{"formula": "CsF6HfIn", "sg": "P312, No. 149", "xc": "r²SCAN", "principal component of the electric field gradient at the cesium site [×10²¹ V/m²]": 1.90, "cesium electric field gradient (EFG) asymmetry parameter": 0.00, "magnitude of CQ(Cs) [MHz]": 0.157, "Cs NQR frequency ν_NQR (highest line) [MHz]": 0.034, "principal component of the electric field gradient at the indium site [×10²¹ V/m²]": 3.30, "indium electric field gradient (EFG) asymmetry parameter": 0.00}
{"formula": "trichromium dicarbide", "sg": "Pnma, No. 62", "xc": "r²SCAN", "shear modulus [GPa]": 165.6, "tensile modulus [GPa]": 402, "measured": "shear modulus = 182 GPa (polycrystal, ultrasonic interferometry), Young's modulus = 370 GPa (orthorhombic)"}
{"formula": "Ag5Ba2LuS6", "sg": "C2/m, No. 12", "xc": "r²SCAN", "magnitude of CQ(Lu) [MHz]": 579, "Lu NQR frequency ν_NQR (highest line) [MHz]": 123}
{"formula": "Gd3Ni2Au", "sg": "Pnma", "xc": "PBE+U", "cell length a [Å]": 21.85, "lattice parameter b [Å]": 4.322, "lattice parameter c [Å]": 5.650}
{"formula": "Ag3TaTe4", "sg": "P-43m, No. 215", "xc": "r2SCAN+rVV10", "cell volume per atom [A^3/atom]": 32.0}
{"formula": "RbLaMo2O8", "sg": "P4/nnc", "xc": "r2SCAN with spin–orbit coupling", "SOC-induced valence-band spin splitting [meV]": 0.00, "linear-in-k valence-band spin-splitting parameter [eV Å]": 0.00, "spin-orbit-induced spin splitting in the conduction band [meV]": 0.00, "k-linear conduction-band spin-splitting coefficient [eV Å]": 0.00}
{"formula": "MnRh2S4", "sg": "Fd-3m", "xc": "HSE06", "ε_inf": 9.84, "refractive index": 3.14, "optical birefringence": 0.000, "sub-gap reflectivity R": 0.267, "electronic part of the polarisability (αel) [Å³ per formula unit]": 22.4}
{"formula": "Ni3Si", "sg": "Fm-3m", "xc": "r²SCAN", "remark": "elastically unstable", "ρ [g/cc]": 8.09, "measured": "Ni3Si (cubic, Pm-3m): density = 7.9 g/cm³"}
{"formula": "Li2NbO6Sb", "sg": "R-3, No. 148", "xc": "PBEsol", "lowest Γ-point phonon frequency excluding acoustic modes (imaginary reported as negative) [cm^-1]": 123.3, "mean high-frequency relative permittivity": 5.007, "directionally averaged long-wavelength refractive index": 2.238, "refractive index difference ne − no": 0.053}
{"formula": "CaEu2O8V2", "sg": "R-3m, No. 166", "xc": "r²SCAN", "mean Bader effective charge QB of Ca [e]": 1.68, "mean Bader effective charge QB of Eu [e]": 1.72, "mean Bader effective charge QB of V [e]": 2.20, "mean Bader effective charge QB of O [e]": -1.19}
{"formula": "BaP2SrZn", "sg": "Cmc21, No. 36", "case": "calculated at 600 K", "xc": "r2SCAN+rVV10", "cutoff frequency for 50% of the phonon heat transport [cm^-1]": 42, "cutoff frequency for 90% of the phonon heat transport [cm^-1]": 130}
{"formula": "C4H20MnN4O18V6", "sg": "P-1, No. 2", "xc": "r2SCAN+U+rVV10", "energy above hull (E_hull) [meV per atom]": 110, "ρ [g/cc]": 2.51}